Simulation summary

| compound | space group | case | theory | result | observed |
|---|---|---|---|---|---|
| C16H6Cl2N4 | No. 14 | at 6 GPa | HSE06+D3(BJ) | calculated Eg (direct) 2.071 eV; orientationally averaged effective hole mass (harmonic average) 1.768 m_0 | - |
| IrCuK2H6 | No. 164 | -0.5% biaxial strain in the (0001) plane | HSE06 | calculated Eg (direct) 3.245 eV; E(ε) − E(0) 0.111 meV per atom; average in-plane stress (σxx + σyy)/2 (tensile > 0) -0.273 GPa | - |
| ZnBa2F6 | No. 139 | -3% biaxial strain in the (110) plane | AM05 | calculated Eg (direct) 5.798 eV | - |
| ScInF6 | Fm-3m | - | QSGW | calculated Eg (direct) 12.24 eV | - |
| GeSiO4(010) | No. 65 | 9.2 Å film | HSEsol | calculated Eg (direct) 4.093 eV | - |
| PbSnSSe | P21/m | (010) surface, 6.3 Å film | TM | calculated Eg (direct) 1.029 eV | - |
| Ba2MgMoO6 | Fm-3m | - | PBE0 | calculated Eg (direct) 4.284 eV; optical transition energy (median) 10.36 eV | band gap 2.7 eV (powder, diffuse reflectance) |
| Cs5H3F2 | No. 12 | - | HSE06 | calculated Eg (direct) 3.902 eV | - |
| GaIn3Se4 | No. 63 | on the lattice of In3GaTe4 | PBEsol | calculated Eg (direct) 0.463 eV | - |
| ScF3 | No. 194 | - | HSE06 | calculated Eg (direct) 7.554 eV | - |
| WAlInO6 | No. 163 | +2% biaxial strain in the (0001) plane | r²SCAN | calculated Eg (direct) 3.136 eV | - |
| hexagonal LiO | - | +0.75% uniaxial strain along [1-100] | DD-r2SCANH | calculated Eg (direct) 6.625 eV; optical transition energy (median) 15.16 eV | unstrained LiO (P63/mmc): optical gap 3.0 eV (powder, 295 K, UV/Vis diffuse reflectance) |
| Pb3SrSe4 | No. 65 | on the lattice of SrPb3S4 | HSE06 | calculated Eg (direct) 0.847 eV | - |
| PbFCl-type SrFI | - | - | GW (G0W0@HSE06) | calculated Eg (direct) 6.983 eV | - |
| AlNaMg2Te4 | No. 121 | - | DD-PBE0 | calculated Eg (direct) 3.366 eV | - |
| ZnS | No. 186 | - | PBEsol | calculated Eg (direct) 2.093 eV | ZnS (β, F-43m): band gap 3.6 eV (0 K) |